C₁₇H₁₆N₄ in Pc
functional: r2SCAN+rVV10
E above hull: 239 meV per atom
cohesive energy of the solid: 5.02 eV atom⁻¹
density: 1.34 g/cm3

Ti₂FePtSb₂ in I4̄2d
functional: HISS
calculated band-gap energy: 1.68 eV

Cu₂MnAl Heusler alloy
functional: BLYP
net magnetic moment μ: 0.87 μB per atom
experiment: saturation moment per atom 0.9 μB (single crystal, 4 K, vibrating sample magnetometer)

C₂₃H₁₂OS₂ in C2
functional: r2SCAN+rVV10 shifted to the HSE06 gap
static refractive index n(0): 2.29
clamped-ion dielectric permittivity ε(∞): 5.25
index of refraction at 589 nm: 2.61
long-wavelength birefringence: 0.716
birefringence value (Δn) at λ = 589 nm: 1.696
direct optical absorption onset E_onset at 1 μm⁻¹: 1.33 eV